Computed values

We ran PBEsol on Na1 O6 Rb1 Ta2 (Fm-3m) and found that its bulk elastic modulus is 204 GPa.
We ran r2SCAN shifted to the HSE06 gap on Cs2 O11 Ti5 (C2/m) and found that its long-wavelength refractive index is 1.97, its optical permittivity ε_opt is 3.87, its refractive index at 589 nm is 2.02, its zero-frequency electronic birefringence Δn(0) is 0.114, its birefringence at 589 nm is 0.126 and its Abbe value is 27.
When W2TiMoTe8 (P3m1) is calculated with vdW-DF-cx (remark: doubtful: it includes the strain energy of another functional's geometry), the heat of formation is -0.2 eV/atom.
We ran PBEsol on a ruthenium substitutional on titanium (Ru_Ti) in β-Ti3Au (1 in 24) and found that its substitution energy E_sub is -0.4 eV.
We ran r2SCAN on Au2 Ba3 Pt7 (R-3m) and found that its shear modulus μ is 44.4 GPa, its modulus of elasticity is 119 GPa, its transverse contraction ratio is 0.34, its D_calc is 14.4 g/cm^3, its K is 124 GPa and its universal anisotropy index A^U is 0.14.
When BiSbO4 (C2/c) is measured, the volume is 12.86 Å³/atom (293 K, diffraction). We ran LDA on kyawthuite (BiSbO4) and found that its average volume per atom is 13 A^3/atom.
We ran r2SCAN+rVV10 on (H3O)Al(H5O2)F5·2H2O (Pc) and found that its shear modulus μ is 14.7 GPa, its modulus of elasticity is 38.8 GPa, its transverse contraction ratio is 0.32, its D_calc is 1.96 g/cm^3, its K is 35.1 GPa and its universal anisotropy index A^U is 3.7.
When Y2Pd4SnSi3 (Amm2) (on the lattice of Y2Mn4SnSi3) is calculated with PBEsol, the calculated band gap E_g is 0.0 eV.
We ran r2SCAN on Co2 Fe1 Gd2 (Immm) and found that its mean Gd Bader volume is 18.6 Å3, its mean Fe Bader volume is 18.0 Å3 and its mean Co Bader volume is 18.5 Å3.
We ran r2SCAN on In1 P1 Sc2 (P6_3/mmc) and found that its bulk elastic modulus is 73 GPa.
When conduction electrons in C1 Li2 N2 (I4/mmm) is calculated with r2SCAN + SOC, the maximum power factor divided by relaxation time at room temperature is 5.9 ×10¹⁰ W/(m K² s), the maximum power factor divided by relaxation time at 600 K is 19 ×10¹⁰ W/(m K² s) and the maximum power factor divided by relaxation time at 900 K is 33 ×10¹⁰ W/(m K² s).
When tetragonal Ti5Si4(001) on top of cubic calcium oxide (100) is calculated with r2SCAN+rVV10, the shortest interatomic distance across the interface is 1.99 Å and the interface dipole (ID) is 2.10 eV.
When Ca1 Np1 O6 Tc1 (P-31c) is calculated with r2SCAN, the effective mass of electrons is 9.50 m_0.
When Y2Ni4CuSb3 (P-4m2) is calculated with r2SCAN, the heat of formation is -0.6 eV/atom.
When the (001) face of coccinite (HgI2) (I termination above Hg, from the bulk band edges) is calculated with HSE06, the E_vac − E_VBM is 6.6 eV.
We ran r2SCAN+rVV10 on Ba2 N1 (P-3m1) and found that its mean Bader effective charge Q_B of Ba is 0.95 e and its mean Bader effective charge Q_B of N is -1.81 e.
When Ga5 Rh1 Ti1 (P4/mmm) is calculated with r2SCAN, the shear modulus μ is 44.8 GPa, the modulus of elasticity is 119 GPa, the transverse contraction ratio is 0.33, the D_calc is 7.43 g/cm^3, the K is 119 GPa and the universal anisotropy index A^U is 0.48.
When La2ScZn (P4mm) is calculated with r2SCAN, the density of electronic states g(E) within roughly 0.2 eV on either side of the Fermi level is 1.179 states/eV per atom and the mean Fermi velocity ⟨v_F⟩ is 2.918 10⁵ m/s.
We ran r2SCAN on Cu5 Ge1 Sn1 (P4/mmm) and found that its dip position in the reflection spectrum is 570 nm and its R at the reflectance dip is 41 %.
We ran r2SCAN+rVV10 with HSE06 band edges on rhombohedral barium hexafluorosilicate (10-10)/cubic sodium fluoride (100) and found that its valence band offset E_v(film) − E_v(substrate) is -1.40 eV and its conduction band offset E_c(film) − E_c(substrate) is 0.0755 eV.
We ran r2SCAN on Ca3In2Ga (P-3m1) and found that its interband ε_2 at 0.5 eV is 6.0, its interband ε_2 at 0.75 eV is 10, its interband ε_2 at 1 eV is 13, its interband ε_2 at 1.25 eV is 17, its interband ε_2 at 1.5 eV is 20 and its interband ε_2 at 2 eV is 9.8.
We ran PET-OMat-S (machine-learned potential) on C6 Ge5 Si3 (Cm) and found that its average volume per atom is 13 A^3/atom.
We ran r2SCAN+rVV10 shifted to the HSE06 gap on Ba2 O1 S1 (Pnma) and found that its long-wavelength refractive index is 1.99, its optical permittivity ε_opt is 3.97, its refractive index at 589 nm is 2.07, its zero-frequency electronic birefringence Δn(0) is 0.023, its birefringence at 589 nm is 0.037 and its Abbe value is 17.
We ran r2SCAN on Ca3 Ga4 Pt4 (I-43m) and found that its g(E_F) is 0.27 per eV per atom.
When O9 Sb2 Sr3 Zn1 (P-3m1) is calculated with r2SCAN, the bulk elastic modulus is 151 GPa.
We ran HSE06 on Cd2Zn2Se3Te (C2) (+0.5% biaxial strain in the (001) plane) and found that its longest Zn–neighbour distance in the first coordination sphere is 2.643 Å and its out-of-plane strain normal to (001) is -0.524 %.
When η-carbide Nb3Cr3C is calculated with r2SCAN + SOC (remark: The undoped crystal's own electrons and holes change the coefficient by 10 μV/K or more up to 10²¹ per cm³ at 300 K, up to 10²¹ at 600 K and up to 10²¹ at 900 K, and the second set's often at heavier doping and lower temperature too. Those values, of which some even have their sign reversed, hang on the overlap, and on giving electrons and holes the same relaxation time. r2SCAN can close a real gap. HSE06 gives these bands no gap), the undoped electrical conductivity over relaxation time at room temperature is 23 ×10¹⁸ per Ω m s, the undoped electrical conductivity over relaxation time at 600 K is 28 ×10¹⁸ per Ω m s and the undoped electrical conductivity over relaxation time at 900 K is 32 ×10¹⁸ per Ω m s.
When As2 Ca1 La2 (P4/mbm) is calculated with r2SCAN, the average volume per atom is 28 A^3/atom.
We ran r2SCAN on Cs2 Pd1 Te2 (Immm) and found that its average volume per atom is 39 A^3/atom.
When In0.25Ga0.75As/ZnS0.0625Se0.9375 on In0.25Ga0.75As(110) is calculated with HSE06 + SOC, the valence band offset E_v(first layer) − E_v(second layer) is 0.938 eV, the calculated bandgap of the first layer is 0.880 eV and the calculated bandgap of the second layer is 2.10 eV.
When Co1 Ta2 W2 (I4/mmm) is calculated with EAM (force field) (remark: not the ground state), the average volume per atom is 16 A^3/atom.
When Li3Tb2YS6 (C2/m) is calculated with r2SCAN, the m_h* (⊥ ab plane) is 0.45 m_0, the hole effective mass along the a axis is 2.2 m_0 and the hole eff. mass (b direction) is 2.3 m_0.